Al2GaNP2 (I-4m2) / PBEsol+D3(BJ) / calculated Eg^dir 0.339 eV
ordered In0.5Ga0.5S0.5Se0.5 (R3m), 2D sheet, 3-layer / SevenNet-0+D3(BJ) (machine-learned potential) / cleavage energy Ecl 0.30 J/m²
AlBaHSi (Cm) / PET-OMAD-S (machine-learned potential) / modulus of rigidity (Hill average) 36.86 GPa / isotropic Young's modulus in the Voigt–Reuss–Hill (VRH) scheme 88.44 GPa / max. Γ phonon freq. (computed cell) 1216 cm-1 / VRH Poisson's ratio 0.200 / longitudinal acoustic velocity (polycrystalline average) 4.991 km s⁻¹ / transverse sound velocity vt of the polycrystalline aggregate 3.057 km s⁻¹
cesium iodide (CsI) (Fm-3m) / hybrid DFT (HSE06) / calculated Eg^dir 5.103 eV [experiment: CsI (Pm-3m): band gap = 6.4 eV]
FeMn2NiO6 (P1) / DFT (r2SCAN) / crystallographic density Dx 5.53 g/cm³ / energy relative to competing phases 19 meV/atom / crystal binding energy relative to isolated atoms 5.08 eV per atom
B2CeRu2 (Fddd) / DFT (r2SCAN) / crystallographic density Dx 8.23 g/cm³ / energy relative to competing phases -27 meV/atom / crystal binding energy relative to isolated atoms 6.39 eV per atom / N(EF) 0.80 per eV per atom
TcSb2 (Pnnm) / DFT (r2SCAN) / volume per atom 22.4 Å3/atom
Ba4Ni3O9 (Imm2) / r2SCAN+U / calculated minimum vertical gap between the valence and conduction bands 1.44 eV
rock-salt LaS (Fm-3m) / r2SCAN, at 300 K with vibrations / equilibrium volume at 300 K (r2SCAN + phonons) 25.78 Å3/atom [experiment: volume = 25.08 Å³/atom (diffraction)]
RuNi3Si4 (Pm), -0.5% biaxial strain in the (001) plane / DFT (r2SCAN) / calculated bandgap energy 0.00 eV
C14 Os2Y / DFT-PBE / formation energy -0.30 eV per atom [experiment: formation enthalpy = -74.4 kJ/mol, or -0.257 eV/atom (powder, direct synthesis calorimetry at 1473 K)]
β-cristobalite-type GeO2 (I-42d) / DFT (LDA) (remark: doubtful) / hole effective mass (harmonic mean over directions) 2.761 m0